Values from experiment

Measurements on Fe2PClO4 (C2/c, Z = 8, diffraction) yield a volume of the unit cell of 866.4 Å³. By experiment, one obtains for NaH2Pd3 (Cmmm, Z = 2, powder X-ray and neutron diffraction) a volume of the unit cell of 136.9 Å³. By experiment, one obtains for Yb3Al5O12 (garnet, Ia-3d, Z = 8) a volume of the unit cell of 1702 Å³. Measurements on H6C6S5 (P21/c, Z = 4, 293 K, diffraction) yield a volume of the unit cell of 925.4 Å³. By experiment, one obtains for MnO2 (pyrolusite, P42/mnm, Z = 2, synthetic, from nitrate, X-ray diffraction) a volume of the unit cell of 55.24 Å³. Measurements on C3H5 (P-1, 32 atoms per cell, 150 K, diffraction) yield a volume of the unit cell of 244.3 Å³. By experiment, one obtains for KAlSi2O6 (I41/a, 160 atoms per cell, diffraction) a volume of the unit cell of 2310 Å³. By experiment, one obtains for DyIr2Si2 (I4/mmm, Z = 2) a volume of the unit cell of 160 Å³. By experiment, one obtains for YSe (Fm-3m, 8 atoms per cell, diffraction) a volume of the unit cell of 185.5 Å³. Measurements on Sb2MoO6 (P-1, Z = 4, diffraction) yield a volume of the unit cell of 505.5 Å³. Measurements on Tl2Ba2CuO6 (I4/mmm, Z = 2) yield a volume of the unit cell of 347.3 Å³. By experiment, one obtains for BaTe3O7 (P21/c, 44 atoms per cell, 293 K, diffraction) a volume of the unit cell of 722.2 Å³. By experiment, one obtains for C5H7O6N11 (P-1, 58 atoms per cell, 150 K, diffraction) a volume of the unit cell of 578.5 Å³. By experiment, one obtains for GaAsO4 (P3121, 18 atoms per cell, experimental value quoted from Cambon et al.) a volume of the unit cell of 246.2 Å³. By experiment, one obtains for KZnF3 (perovskite, Pm-3m, Z = 1, cubic or pseudocubic cell) a volume of the unit cell of 66.92 Å³. By experiment, one obtains for Nb3Al (Pm-3n, Z = 2, 24.2 at.% Al) a volume of the unit cell of 139 Å³.